Calculated properties

Calculations on GaFe5 [#65] (ε_biax = +1.6% in the (001) plane) with DFT (PBEsol) yield a lowest optical phonon at the zone centre (negative if imaginary) of 83.24 cm⁻¹.
Experiment gives AlRh (Pm-3m) a formation enthalpy of -212.7 kJ/mol (powder, direct synthesis calorimetry). With r²SCAN-L, we obtain for CsCl-type AlRh a formation energy of -1.1 eV/atom.
With r2SCAN meta-GGA, we obtain for GaPtHf [#190] a reflectance (450 nm) of 53 %, a reflectance (550 nm) of 53 %, a reflectance (633 nm) of 53 % and a reflectance (650 nm) of 52 %.
With r²SCAN with HSE06 band edges, we obtain for Mg on Zr's site in Mg4ZrN4 [P-1] (in the growth that favours it most) a formation energy with Fermi level at valence band top (charge -1) of 3.36 eV and a formation energy with Fermi level at valence band top (charge -2) of 4.76 eV.
With G0W0 from r²SCAN, we obtain for LiMgHfNbO6 [R3] a theoretical excess of the least direct gap over the band gap by G0W0, before the exciton of 0.11 eV.
With DFT (PBEsol), we obtain for Al5PtNiCo2Ru [#38] a volume of 12 Å³/atom.
With r2SCAN meta-GGA, we obtain for TiZrSi2 [#31] a states at the Fermi level per eV per atom of its element (Zr 4d) of 0.33, a states at the Fermi level per eV per atom of its element (Ti 3d) of 0.47 and a states at the Fermi level per eV per atom of its element (Si 3p) of 0.052.
Calculations on C9H9Br2CuN2 [#12] with r²SCAN+rVV10 yield a bulk modulus of 16 GPa.
With r2SCAN meta-GGA, we obtain for Pt3Pd3Fe2 [#47] an elastic constant (C11) of 290 GPa, an elastic constant (C12) of 177 GPa, an elastic constant (C13) of 184 GPa, an elastic constant (C22) of 294 GPa, an elastic constant (C23) of 179 GPa and an elastic constant (C33) of 285 GPa.
Calculations on Ag3BO3 [R-3c] with r²SCAN shifted to the HSE06 gap yield a refractive index at 589 nm (across c) of 2.28 and a refractive index at 589 nm (along c) of 2.15.
With r2SCAN meta-GGA, we obtain for ZrHfSc [#107] a states at the Fermi level of 1.48 per eV per atom.
Calculations on Al2NaGe2 [#194] with phonons alone in r²SCAN, at 300 K yield a mean free path of electrons at 300 K in r2SCAN, with any correction for spin-orbit coupling of 7.3 nm and a phonon-limited resistivity at 300 K in r2SCAN, with any correction for spin-orbit coupling of 28.90 μΩ cm.